With r2SCAN+rVV10, we obtain for C9H15ClN2O3 (P2_1, monoclinic) a bulk modulus of 16 GPa.

Calculations on Ti2Rh5Ir (Amm2) with r²SCAN yield a DOS at EF of 0.73 per eV per atom.

Calculations on MnN3Sr3 (P6_3/m, hexagonal) (-0.5% biaxial strain in the (0001) plane) with HSE yield a magnetic moment of 0.29 Bohr magnetons per atom.

Calculations on Ti4AuInC2 (P-6m2) with GGA-PBEsol yield an electrical resistivity at 300 K of 51.0 μΩ·cm.

With r²SCAN, we obtain for AlRuSc (Imma, orthorhombic) a Ru quadrupolar coupling constant CQ (absolute value) of 154 MHz, a highest Ru NQR frequency of 45.1 MHz, a Vzz(Al) of 3.19 ×10²¹ V/m², an EFG asymmetry parameter η at the Al site of 0.91, an Al quadrupolar coupling constant CQ (absolute value) of 11.3 MHz and a highest Al NQR frequency of 3.03 MHz.

With r2SCAN+rVV10, we obtain for Al(001) bonded to ReB2(10−10) (rhenium diboride type) an interface separation energy of 3.88 J/m^2, a Wad (capped at 2γ_metal) of 2.39 J/m^2, an equilibrium contact angle of 0 ° and a metal–substrate distance of 1.76 Å.

Calculations on Al3CuIrW (P2/m, monoclinic) with SevenNet-0 (machine-learned potential) (remark: doubtful: it relaxed to a cell whose proportions differ from the given one's by over 8%) yield a lowest ω_opt(Γ) (< 0 if imaginary) of 74.02 cm^-1.

Calculations on BaEr2CuO5 (Immm) with r²SCAN yield a V/N of 13.5 Å³/atom. In experiments on BaEr2CuO5 (Pnma), the volume is 13.40 Å³/atom (diffraction).

With r2SCAN+rVV10, we obtain for C16H16Cl2N4O6 (P-1) a CBM effective mass of 4.30 m_e.

Calculations on the neutral ruthenium vacancy (V_Ru) in Mo2N4NbRu (P3m1, trigonal) (32-atom cell, from the pure elements) with HSE (remark: doubtful: it includes the strain energy of another functional's geometry) yield a formation enthalpy of -1.69 eV.

With r²SCAN, we obtain for ScSrZn17 (R3m, rhombohedral) a ρλ product along the least favorable axis of 24.3 ×10⁻¹⁶ Ω m².

With WC, we obtain for LiAuSn (P63/mmc) a formation energy from the elements of -0.43 eV atom⁻¹.